When tetragonal Ti$_{2}$MoAl$_{5}$ (I4/mmm) is calculated with PET-OMAD-S (machine-learned potential), the lowest q = 0 optical phonon frequency ν$_{opt}$ (minus sign if imaginary) is 153.5 cm-1.

When trigonal WZrSTe$_{3}$ (P3m1) is calculated with r2SCAN+rVV10, the calculated E$_{gap}$ is 0.00 eV.

We ran DFT-r2SCAN on the (100) surface of SrInP (P4/nmm) (8.6 Å film) and found that its calculated E$_{gap}$ is 0.00 eV.

When ScHf2Fe (Cmcm) is calculated with DFT-r2SCAN, the magnetic moment is 0.00 μB/atom.

We ran HSE06 + SOC on electrons in Ba3Bi2O8 (R-3m) and found that its Seebeck coefficient (1e+18 cm⁻³ doping, 300 K) is -372 μV K⁻¹, its Seebeck coefficient (1e+19 cm⁻³ doping, 300 K) is -185 μV K⁻¹ and its Seebeck coefficient (1e+20 cm⁻³ doping, 300 K) is -56 μV K⁻¹.

When tetragonal TiPd$_{6}$Au (P4/mmm) is calculated with DFT-r2SCAN, the real permittivity ε′ at 633 nm is -9.8 and the optical dielectric constant (imaginary part, 633 nm) is 43.

When LiCuSb (P4/nmm) is calculated with DFT-r2SCAN, the calculated E$_{gap}$ is 0.00 eV.

When Cd2Si2AsP3 (C2) is calculated with r2SCAN shifted to the HSE06 gap, the calculated offset of the absorption onset above the band gap is 0.65 eV, the photon energy at which the direct absorption coefficient reaches 10 μm⁻¹ is 2.96 eV, the α at 589 nm (direct transitions only) is 0.012 per μm and the photovoltaic efficiency limit of a 0.5 μm film from direct optical transitions is 8.4 %.

We ran DFT-r2SCAN on tetragonal Mn$_{2}$CoPt (P4/mmm) and found that its shear modulus is 88 GPa and its E-modulus is 225 GPa.

We ran DFT-r2SCAN on Sr2Pd3CuAl4 (P-4m2) and found that its magnitude of C$_{Q}$(Cu) is 19.7 MHz and its highest pure quadrupole resonance frequency of copper is 9.83 MHz.

We ran DFT-r2SCAN on orthorhombic VRh$_{4}$Zn$_{3}$ (Pmmm) and found that its density of states at the Fermi level is 0.47 per eV per atom.

When rhombohedral YZrAs$_{2}$ (R-3m) is calculated with DFT-r2SCAN, the imaginary part of the dielectric constant due to interband transitions at 3 eV is 10 and the imaginary part of the dielectric constant due to interband transitions at 5 eV is 11.

We ran DFT-HSE06 on triclinic Cd$_{15}$Ga$_{16}$GeO$_{16}$N$_{16}$ (P1) and found that its calculated band gap with SOC is 1.21 eV, its density ρ is 6.50 g/cm³ and its E$_{hull}$ (compound itself excluded from the hull) is 138 meV/atom.

When orthorhombic Au$_{3}$In$_{2}$Ga (Cmcm) is calculated with DFT-r2SCAN, the C$_{11}$ is 96.4 GPa, the C$_{12}$ is 78.4 GPa, the C$_{13}$ is 67.3 GPa, the C$_{22}$ is 110 GPa, the C$_{23}$ is 91.4 GPa and the C$_{33}$ is 134 GPa.

When Cu (Fm-3m) (+1% biaxial strain in the (110) plane) is calculated with DFT (LDA), the mean density of states in a window of roughly ±0.2 eV centred on E$_{F}$ is 0.288 states/eV per atom, the avg. Fermi velocity v$_{F}$ is 11.17 10⁵ m/s, the free-carrier plasma energy averaged over all directions is 9.266 eV, the directionally averaged resistivity–mean free path product is 6.433 10⁻¹⁶ Ω m², the ΔE vs. the undeformed cell is 2.013 meV/atom and the ⟨σ$_{∥}$⟩ (tension positive) is 3.091 GPa. As measured, unstrained Cu (Fm-3m) has a plasma energy of 8.8 eV (Drude fit to optical data).

We ran r2SCAN-L on CrB2 (R-3m) and found that its average volume per atom is 7.8 Å³/atom. Experimentally, CrB2 (P6/mmm) has a volume of 7.82 Å³/atom (diffraction).

We ran WC on tetragonal Sr$_{2}$Ir$_{2}$GaGe (P4mm) and found that its mean density of states in a window of roughly ±0.2 eV centred on E$_{F}$ is 0.519 states/eV per atom.

We ran DFT-r2SCAN on tetragonal ZrFeRu$_{2}$C (P4/mmm) and found that its C$_{abs}$/V of a small sphere in water (400–700 nm) is 7.1 μm²/μm³ and its C$_{abs}$/V of a small sphere in water (700–1350 nm) is 3.2 μm²/μm³.

When rhombohedral CsTlBr$_{2}$ (R-3m) is calculated with DFT-PBEsol, the static ε$_{r}$ is 11.0.

When CoPt5P (P4/mmm) is calculated with DFT-r2SCAN, the slope of ln(magnetic moment) vs. ln(volume) is 0.24 and the K is 235 GPa.

When P21/m HfSe3(001) on R3m GeTe(11-20) is calculated with r2SCAN+rVV10 with HSE06 band edges, the conduction band offset of HfSe$_{3}$ with respect to GeTe is -0.36 eV.

We ran DFT-r2SCAN on Ba2NiPd3Sb4 (P-4m2) and found that its DOS at the Fermi level (SOC included) is 0.54 per eV per atom.

We ran r2SCAN+rVV10 on P21/m Nb2Se3(10-1) on Fm-3m YPo(100) and found that its work of separation is 0.83 J/m2, its shortest distance across the interface is 2.67 Å and its CPD is 1.53 eV.

When a silicon vacancy defect (VSi) in orthorhombic Ba$_{2}$AgSi$_{3}$ (Fddd) (site 32h at 0.11 0.3 0.88) is calculated with r2SCAN with HSE06 band edges (remark: further charges may be stable), the ε(+/0) − E$_{v}$ is 0.13 eV and the E$_{c}$ − ε(+/0) is 0.04 eV.